Simulation summary

Crystal; Space group; Case; Functional; Remark; Result; observed
CuAu-ordered Ga0.5Al0.5N; -; (001) biaxial strain, ε = -1%; PBEsol; -; K0 203 GPa; -
tetragonal BaO2; I4/mmm; -; PBEsol; without LO-TO splitting; ω_max(Γ) 915 cm^-1; highest zone-centre phonon = 843 cm⁻¹ (powder, Raman)
tetragonal ordered Mg0.5Zn0.5O; No. 123; (110) biaxial strain, ε = +0.8%; r2SCAN; -; cell volume per atom 9.6 Å^3/atom; -
GaTe (gallium monotelluride); -; 2D slab, two monolayers in the same orientation, tellurium above gallium; PBE+D3; -; binding energy per unit area between the two layers 0.258 J/m^2; -
alpha-SnO; P4/nmm; sheet, 3 layers; vdW-DF-cx; -; cleavage energy 0.55 J/m^2; -
monoclinic Sr2LaNbO6; No. 4; -; r²SCAN, of the electrons alone, at long wavelengths; -; "RI 2.038; double refraction 0.059"; -
alpha-hafnium metal; -; P = 4.5 GPa; LDA; -; computed band gap Eg 0.00 eV; Hf (hcp, P63/mmc) at ambient pressure: band gap = 0 eV (a metal, no gap)
cubic Ba2ZnTeO6; No. 225; -; G0W0@r²SCAN, before the exciton; -; computed G0W0 band gap without excitonic effects 3.22 eV; -